## AgBa2N (R3m)
r²SCAN+rVV10 results
effective mass of electrons in the (001) plane: 0.32 m_e
me*[001]: 0.28 m_e

## γ-MoC (P-6m2), +3% biaxial strain in the (10-10) plane
PBEsol+DMFT results
largest long-lived d-shell local moment in the paramagnetic state: 0.000 μ_B
instantaneous d-shell moment (maximum over sites): 1.711 μ_B
m*/m_band: 1.063

## Na2H4TeO6 (sodium tellurate dihydrate) (C2/c)
r²SCAN+rVV10 results
mean Bader basin volume V_Bader of Na: 8.3 Å³
mean Bader basin volume V_Bader of H: 1.6 Å³
mean Bader basin volume V_Bader of Te: 8.6 Å³
mean Bader basin volume V_Bader of O: 16.5 Å³

## H3PO4 (phosphoric acid) (Cm), under an applied pressure of 1 GPa
r²SCAN+D4 results
volume per atom: 8.4 A^3/atom
measured: H3PO4 (P212121) at ambient pressure: volume 8.44 Å³/atom (295 K, diffraction)

## CoGaIrY2 (Imm2)
DFT-r2SCAN results
saturation magnetic polarisation Js: 0.12 T
spin polarization at the Fermi level: 11 %

## ordered Mo0.5W1.5Ta (P4/mmm)
EAM (force field) results
lowest zone-center optical phonon frequency (negative if imaginary): 82.57 cm⁻¹

## AsIrV6 (Pm-3)
DFT-r2SCAN results
density of states at the Fermi level with spin-orbit coupling: 0.99 per eV per atom

## ordered Cd0.2Zn0.8Se (I-4m2), cadmium monovacancy (V_Cd)
r²SCAN with HSE06 band edges results
300 K emission peak width (FWHM) for capture of a CBM electron by the -1 charge state: 0.33 eV

## CuS7SiY3 (P63)
DFT-r2SCAN results
Bader partial charge averaged over Y sites: 2.04 e
Bader partial charge averaged over Cu sites: 0.38 e
Bader partial charge averaged over Si sites: 2.71 e
Bader partial charge averaged over S sites: -1.32 e

## CaPd6Y (P4/mmm)
DFT-r2SCAN results
remark: metallic, and in good metals electrons carry most of the heat
Pugh ratio (K/G): 3.06
longitudinal sound velocity vL: 4.30 km s⁻¹
transverse speed of sound: 2.05 km s⁻¹
mean sound velocity vm: 2.31 km s⁻¹
Debye temperature: 267 K
minimum lattice thermal conductivity: 0.70 W m⁻¹ K⁻¹

## CuTi4Zn5 (P4/mmm)
DFT-r2SCAN results
saturation magnetic polarisation Js: 0.007 T
spin polarization at the Fermi level: 3 %

## SScSeY (R3m)
DFT-r2SCAN results
Vzz(Se): 2.79 ×10²¹ V/m²
electric field gradient asymmetry η at the selenium nucleus: 0.00
Vzz(S): -0.92 ×10²¹ V/m²
electric field gradient asymmetry η at the sulfur nucleus: 0.00
S quadrupolar coupling constant CQ (absolute value): 1.54 MHz
highest-frequency S NQR line: 0.771 MHz

## C11H14N2O5 (P-1)
r²SCAN+rVV10 results
ΔEf: -0.23 eV atom⁻¹

## Cr5Ge2V (P-4m2)
DFT-r2SCAN results
V 3d partial density of states at the Fermi level per eV per V atom: 0.60
Cr 3d partial density of states at the Fermi level per eV per Cr atom: 0.89
Ge 4s partial density of states at the Fermi level per eV per Ge atom: 0.008
Ge 4p partial density of states at the Fermi level per eV per Ge atom: 0.078

## S6Sr2Tl2U (C2/m)
r²SCAN+rVV10 results
S 3p orbital occupancy per atom: 4.7
VBM-referenced center of mass of the occupied S 3p partial DOS: -1.49 eV

## Al2CaGe2O8 (P-3)
DFT-r2SCAN results
Ca phonon band center: 200 cm⁻¹
Al phonon band center: 487 cm⁻¹
Ge phonon band center: 306 cm⁻¹
O phonon band center: 484 cm⁻¹